Calculated properties

Crystal	Symmetry	Case	Theory	Remark	Result	measured
LiVOF4	P21/c	-	r2SCAN shifted to the HSE06 gap	-	refractive index at 589 nm (at 8° from c) 1.67; refractive index at 589 nm (nearly perpendicular to the bc plane) 1.76; refractive index at 589 nm (along b) 1.80	-
CuAlS2	P-4m2	-	r2SCAN	-	volume 18.3 Å³/atom	CuAlS2 (I-42d): volume 18.38 Å³/atom (diffraction)
CsAuSe2	P4/mbm	-	HSE06	-	theoretical band gap 1.70 eV	-
FeMgGe2O6	C2/c	-	r2SCAN+U	-	lowest optical vibration 110 cm⁻¹	-
amorphous nickel-tungsten-silicon (76 at.% Ni, 12 at.% W and 12 at.% Si)	-	-	r2SCAN	a learned potential made the glass; some cells are partly ordered	harmonic heat capacity (100 K) 0.191 J/(g K); harmonic heat capacity (150 K) 0.257 J/(g K); harmonic heat capacity (200 K) 0.293 J/(g K); harmonic heat capacity (250 K) 0.313 J/(g K); harmonic heat capacity (300 K) 0.325 J/(g K); harmonic heat capacity (400 K) 0.338 J/(g K)	-
Nb2MoO6	P2/c	-	r2SCAN+U and PBEsol+U	-	electronic permittivity 12.7; ionic permittivity 20.4; refractive index 3.57; birefringence 2.333; reflectance below the gap 0.316; electronic polarisability 20.4 Å³ per formula unit	-
PtIn5	I4/mcm	-	r2SCAN	-	absorption of a small sphere in water (400 to 700 nm) 8.2 μm²/μm³; absorption of a small sphere in water (700 to 1350 nm) 2.1 μm²/μm³	-
fergusonite TaYO4	C2/c	Ta on the Y site, in the growth that favours it most	r2SCAN with HSE06 band edges	-	formation energy with Fermi level in mid gap -0.93 eV	-
Rh3Fe3Mn2	P-4m2	-	r2SCAN	-	net moment 2.40 μB/atom	-
HfBa2Te4	P2_1/m	-	r2SCAN+rVV10	-	electron mass (at 15° from the normal to the ab plane) 0.61 m_e; electron mass (along b) 0.83 m_e; electron mass (at 15° from a) 1.1 m_e	-
BZrN2Cl	I-4m2	(100) surface, 7.8 Å film	r2SCAN	-	mean distance to the nearest neighbour 1.733 Å; distance between the film's outermost nuclei 6.378 Å; shortest distance between two atoms 1.305 Å	-
In2Pd	Fm-3m	-	PBEsol	-	phonon-limited resistivity at 300 K 5.8 μΩ cm	-
In5Ba	P6/mmm	-	r2SCAN	-	elastic constant (C11) 58.7 GPa; elastic constant (C12) 40.5 GPa; elastic constant (C13) 16.2 GPa; elastic constant (C33) 51.7 GPa; elastic constant (C44) 16.6 GPa	-
Sn2Hf	Cmcm	-	r2SCAN	-	wavelength (dip in reflectance) 600 nm; reflectance (dip in reflectance) 54 %	-
SnSc3O2	P6_3/mmc	+0.75% shear strain between [0001] and [1-100]	HSE06	-	density of states within about 0.4 eV of the Fermi level 0.362 states/eV per atom; energy relative to the unstrained cell 0.208 meV/atom; shear stress 0.627 GPa	-
In3Se4	C2/m	-	r2SCAN+rVV10	-	daylight through a 10 nm film 46 %; width of hyperbolic range 0.42 eV; mean interband ε2 from 800 to 2500 nm 4.1	-